DFT-HSE06 run on amorphous Zn–Sn–O (20 at.% Zn, 20 at.% Sn and 60 at.% O), carbon-on-oxygen substitution, mean over sites (remark: this method failed its lab check; a learned potential made the glass; only 1 of 6 sites gave a value) finished: effective on-site correlation energy U at charge 0 = 0.45 eV
DFT-PBEsol run on TlK in P63/mmc, #194, lead-on-thallium substitution (site 1 of 2), 1 in 16 (remark: doubtful: the moment doesn't fit the electron count, so bands are partly filled on this k-mesh) finished: total magnetic moment per cell = 0.575 Bohr magnetons, highest spin moment of any atom = 0.044 Bohr magnetons
SevenNet-0 (machine-learned potential) run on VWPt2 in Cmmm finished: shear modulus (VRH average) = 80.35 GPa, Hill-averaged Young's modulus = 221.9 GPa, ν_VRH = 0.381, polycrystalline P-wave velocity = 4.924 km s⁻¹, polycrystalline transverse sound velocity = 2.158 km s⁻¹, Debye temperature from elastic wave velocities = 293.9 K
HSE06+SOC run on Bi2Sr5Te2S6 in P-3m1, #164 finished: n_i(300 K) = 5.6e+13 cm^-3, n_i(600 K) = 4.8e+16 cm^-3, n_i(900 K) = 6.1e+17 cm^-3
DFT-r2SCAN run on PtSr2Ge in P21/m, #11 finished: formation enthalpy = -0.8 eV per atom
r2SCAN+rVV10 run on MnMg2Te3 in Cc, #9 finished: C11 = 60.4 GPa, C12 = 31.7 GPa, C13 = 28.1 GPa, C22 = 60.3 GPa, C23 = 28.0 GPa, C33 = 63.4 GPa
r2SCAN with hybrid band edges run on SiGe3 covered by Hf0.9Ti0.1O2 (remark: a learned potential made the glass; this method failed its lab check) finished: conduction-band offset (Hf0.9Ti0.1O2 minus SiGe3) = 2.162 eV, valence-band offset (SiGe3 minus Hf0.9Ti0.1O2) = 2.843 eV
DFT-PBEsol run on Ga2InNAs2 in Imm2, #44 finished: mean atomic volume = 20 Å^3/atom
DFT-r2SCAN run on GaZr2Y2Sb in I4mm, #107 finished: mean Bader effective charge Q_B of Y = 1.51 e, mean Bader effective charge Q_B of Zr = 0.56 e, mean Bader effective charge Q_B of Ga = -2.08 e, mean Bader effective charge Q_B of Sb = -2.06 e
PBEsol+DMFT run on Ru3FeSc2C2P2 in Cm, #8, -0.8% biaxial strain in the (100) plane finished: largest persistent d-electron local moment in the paramagnet = 0.189 Bohr magnetons, largest unscreened (instantaneous) d-shell local moment = 1.709 Bohr magnetons, effective mass enhancement = 1.149
DFT-r2SCAN run on NbCaO3 in R3c, #161, (10-11) slab, half a plane of O termination above Nb, O and Ca and, on the other side, half a plane of O termination above O and Ca finished: mean specific surface energy = 1.41 J m⁻², average isotropic surface stress (positive = tensile) = 0.9 N/m
r2SCAN with HSE06 band edges run on MoSc6O12 in R-3, #148, vacant scandium site finished: number of unpaired electrons in the +3 charge state = 0.00, number of unpaired electrons in the +2 charge state = 1, number of unpaired electrons in the +1 charge state = 0.00, number of unpaired electrons in the 0 charge state = 1, number of unpaired electrons in the -1 charge state = 0.00, number of unpaired electrons in the -3 charge state = 0.00
r2SCAN+rVV10 run on K2Rb2OI2 in I4/mmm, #139 finished: electric field gradient (EFG) V_zz at iodine nuclei = -0.99 ×10²¹ V/m², η of the EFG at I = 0.00, absolute value of eQV_zz/h at the iodine nucleus = 16.4 MHz, highest pure quadrupole resonance frequency of iodine = 4.92 MHz
r2SCAN+rVV10 run on RuMg2Cl6 in C2/m, #12 finished: mean atomic volume = 21 Å^3/atom
DFT-r2SCAN run on Cd3BeS2Te2 in Pm finished: calculated energy band gap = 0.8 eV
DFT (LDA) run on Fe4AsP3Te4 in P1 (remark: doubtful: it includes the strain energy of another functional's geometry) finished: formation energy referenced to the P21/c phases of FePTe and FeAsTe = 5.923 meV atom⁻¹
r2SCAN+D3(BJ) run on stibnite antimony trisulfide in Pnma, #62 finished: unit-cell edge length a = 11.44 Å, cell length b = 3.834 Å, c = 11.16 Å, ρ_calc = 4.610 g/cm3, avg. NN distance r_NN = 2.506 Å, mean interlayer d-spacing = 5.718 Å [experiment: a = 11.292, b = 3.828, c = 11.205 Å (128 K, diffraction, on the paper's own axes), density 4.6 g/cm³ (293 K)]
DFT-r2SCAN run on In2Cu2Co2TiZr in P-4m2, #115, +1.6% biaxial strain in the (110) plane finished: unit-cell edge length a = 4.373 Å, c = 6.346 Å, ρ_calc = 8.401 g/cm3, avg. NN distance r_NN = 2.672 Å, shortest In–neighbor distance in the first coordination shell = 2.641 Å, largest In–ligand distance in the first coordination shell = 3.173 Å
DFT-HSE06 run on AlCoF6 in P-1, #2 finished: maximum absolute local magnetic moment on Co (atomic-sphere integration) = 3.25 Bohr magnetons
r2SCAN+rVV10 with HSE06 band edges run on Pnma BaH2 (100)/R-3m NaErS2 (10-14) heterointerface (remark: 4f levels left out) finished: valence-band offset (BaH2 minus NaErS2) = 0.00259 eV, conduction-band offset (BaH2 minus NaErS2) = 0.748 eV
DFT-r2SCAN run on SrH2O in P21/m, #11, (100) slab finished: surface energy per unit area = 0.3 J m⁻²
r2SCAN+rVV10 run on FeCoS2 in Aem2, #39 finished: electric field gradient (EFG) V_zz at cobalt nuclei = 4.29 ×10²¹ V/m², η of the EFG at Co = 0.19, absolute value of eQV_zz/h at the cobalt nucleus = 43.6 MHz, highest pure quadrupole resonance frequency of cobalt = 9.31 MHz, electric field gradient (EFG) V_zz at iron nuclei = 4.31 ×10²¹ V/m², η of the EFG at Fe = 0.71
r2SCAN+rVV10 run on Rb2TiI4F2 in C2/m finished: energy offset between the first and second valence bands = 0.22 eV
r2SCAN+U run on Fe2Ba3O6 in I4/mmm, #139 finished: formation enthalpy = -2.5 eV per atom